crystal	symmetry	case	observed	functional	remark	result
RuSn2	I4/mcm	Rh at the Ru position, 1 in 8	-	r²SCAN	-	lattice parameter a 6.387 Å; unit cell dimension c 5.762 Å; average distance from the impurity site to the 10 nearest atoms 2.818 Å; volume change per atom 0.051 %
YB4	P4/mbm	-	a = 7.099 Å (UB4 type, single crystal, 298 K)	r²SCAN0	-	lattice parameter a 7.082 Å; unit cell dimension c 4.008 Å
In2Au4BiSb	Amm2	+0.8% uniaxial strain along [010]	-	r²SCAN	-	lattice parameter a 16.69 Å; b-axis length 3.997 Å; unit cell dimension c 10.77 Å; density ρ 12.46 g/cm3; average nearest-neighbor distance ⟨d_NN⟩ 2.832 Å; shortest In nearest-neighbour distance 2.842 Å
CaAuCu4	F-43m	-	-	r²SCAN	-	lattice parameter a 7.094 Å
In3GaTeS3	Pm	-	-	r²SCAN	-	lattice parameter a 4.898 Å; b-axis length 4.003 Å; unit cell dimension c 10.68 Å
CdGePSb	C2	-	-	r²SCAN	-	lattice parameter a 8.578 Å; b-axis length 11.63 Å; unit cell dimension c 5.967 Å; density ρ 5.244 g/cm3; average nearest-neighbor distance ⟨d_NN⟩ 2.501 Å
rock-salt InP	Fm-3m	-0.75% uniaxial strain along [111]	unstrained InP (F-43m): density 4.78 g/cm³ (single crystal, 298 K)	r²SCAN	-	lattice parameter a 5.490 Å; density ρ 5.853 g/cm3; average nearest-neighbor distance ⟨d_NN⟩ 2.745 Å; shortest In nearest-neighbour distance 2.745 Å; d_max from In to its first coordination shell 2.745 Å; mean transverse strain ε_trans 0.224 %
HfZr3STe7	P3m1	at 3 GPa	-	r²SCAN+D3(BJ)	-	lattice parameter a 3.859 Å; unit cell dimension c 25.38 Å; density ρ 6.989 g/cm3; average nearest-neighbor distance ⟨d_NN⟩ 2.812 Å; shortest S nearest-neighbour distance 2.558 Å; d_max from S to its first coordination shell 2.558 Å
Mg3Cu2In	P4/mmm	+1.5% biaxial strain in the (001) plane	-	r²SCAN	doubtful: the k-mesh, or the interpolation on it, may be too coarse	lattice parameter a 3.145 Å; unit cell dimension c 10.73 Å; d_max from In to its first coordination shell 3.178 Å; out-of-plane strain normal to (001) -3.026 %
BaGa2H2	P-3m1	-	a = 4.529, c = 4.899 Å	GGA-PBEsol	-	lattice parameter a 4.483 Å; unit cell dimension c 4.779 Å; density ρ 5.566 g/cm3
double perovskite Ba2MgWO6	Fm-3m	-	a = 8.134 Å (295 K, X-ray diffraction)	GGA-PBEsol	-	lattice parameter a 8.069 Å
CsCl-type TiAu	-	at 2.5 GPa	TiAu (Pm-3m) at ambient pressure: a = 3.254 Å (diffraction)	r²SCAN	-	lattice parameter a 3.241 Å; density ρ 11.94 g/cm3; average nearest-neighbor distance ⟨d_NN⟩ 2.807 Å; shortest Ti nearest-neighbour distance 2.807 Å; d_max from Ti to its first coordination shell 2.807 Å; relative change in volume ΔV/V_0 -1.631 %
Cs2FeF6	P-3m1	spins alternating (0001) planes	-	GGA-PBEsol	-	lattice parameter a 6.072 Å; unit cell dimension c 5.019 Å; density ρ 4.514 g/cm3; average nearest-neighbor distance ⟨d_NN⟩ 2.117 Å
Np2Pt2In	P4/mbm	-	-	GGA-PBEsol	not the ground state	lattice parameter a 7.630 Å; unit cell dimension c 3.653 Å
BaNb7O9	P4/mmm	C substituting for O (site 3 of 4), 5.56% C	-	r²SCAN	-	lattice parameter a 4.207 Å; unit cell dimension c 12.46 Å; average distance from the impurity site to the 4 nearest atoms 2.077 Å; volume change per atom 0.461 %
FeCo3	P4/mmm	-	-	GGA-PBEsol	-	lattice parameter a 2.788 Å; unit cell dimension c 11.18 Å; density ρ 8.893 g/cm3; average nearest-neighbor distance ⟨d_NN⟩ 2.405 Å
hcp Ho	P63/mmc	-	a = 3.578, c = 5.618 Å (α, hP2, 298 K)	AM05	-	lattice parameter a 3.543 Å; unit cell dimension c 5.512 Å
Rb2ZrCl2Br4	C2/m	-	-	r²SCAN	-	lattice parameter a 12.58 Å; b-axis length 7.544 Å; unit cell dimension c 6.252 Å; density ρ 3.674 g/cm3; average nearest-neighbor distance ⟨d_NN⟩ 2.755 Å; angle between the a and c axes of the conventional cell 96.24 deg
hexagonal holmium manganite	P63cm	-	a = 6.136, c = 11.42 Å (hexagonal)	HSE06+D3	-	lattice parameter a 6.048 Å; unit cell dimension c 11.323 Å
Cu3VS3Se	R3m	Cl at the S position, 1 in 12	-	r²SCAN	-	lattice parameter a 7.771 Å; unit cell dimension c 9.291 Å; average distance from the impurity site to the 4 nearest atoms 2.551 Å; volume change per atom 1.852 %
α-TeO2	P41212	-	a = 4.81, c = 7.613 Å (paratellurite, tetragonal), density 5.9 g/cm³	r²SCAN	-	lattice parameter a 4.845 Å; unit cell dimension c 7.702 Å; density ρ 5.864 g/cm3; average nearest-neighbor distance ⟨d_NN⟩ 1.885 Å
Nb7Pt	I4/mmm	-	-	r²SCAN	-	lattice parameter a 4.621 Å; unit cell dimension c 13.13 Å; density ρ 10.01 g/cm3; average nearest-neighbor distance ⟨d_NN⟩ 2.811 Å
Na2NiCrF7	Imma	-	a = 7.183, b = 10.224, c = 7.414 Å (diffraction, on the paper's own axes)	r²SCAN	-	lattice parameter a 7.140 Å; b-axis length 10.20 Å; unit cell dimension c 7.380 Å; density ρ 3.580 g/cm3; average nearest-neighbor distance ⟨d_NN⟩ 1.994 Å; shortest Cr nearest-neighbour distance 1.909 Å
cubic barium difluoride	Fm-3m	-	a = 6.19 Å	LAK	-	lattice parameter a 6.226 Å
V5S4	I4/m	Ru at the vanadium position (7-fold site), 6.67% Ru	-	r²SCAN	-	lattice parameter a 8.916 Å; unit cell dimension c 3.195 Å; average distance from the impurity site to the 7 nearest atoms 2.487 Å; volume change per atom 0.547 %
ordered Sn0.6Ge0.4	Cm	-	-	r²SCAN	-	lattice parameter a 10.93 Å; b-axis length 5.446 Å; unit cell dimension c 8.419 Å; density ρ 6.922 g/cm3; average nearest-neighbor distance ⟨d_NN⟩ 2.803 Å; angle between the a and c axes of the conventional cell 106.2 deg
LaScHfPt2	I-4m2	-	-	r²SCAN	-	lattice parameter a 4.571 Å; unit cell dimension c 10.95 Å